[HSE06@PBE] BaS₃ [#113]: theoretical energy gap = 2.4 eV; vs measured: BaS3 (P-421m): band gap 2.51 eV (nanostructure, diffuse reflectance)
[r²SCAN] δ-TiH₂, +2% biaxial strain in the (001) plane: average DOS within approximately ±0.2 eV of the Fermi level = 0.377 states/eV per atom, direction-averaged Drude plasma frequency = 3.186 eV, unscreened plasma energy in the basal plane = 3.136 eV, unscreened plasma frequency along c = 3.283 eV, orientation-averaged ρλ product = 15.38 10⁻¹⁶ Ω m², in-plane ρλ product = 15.94 10⁻¹⁶ Ω m²
[r²SCAN] YMgAg [#189]: heat of formation = -0.3 eV per atom
[r²SCAN] cubic SrTaO₃: mass density = 8.02 g cm⁻³, E_compound − E_competing phases = 74 meV/atom, cohesive energy = 6.78 eV per atom, total density of states (TDOS) at E_F = 0.22 per eV per atom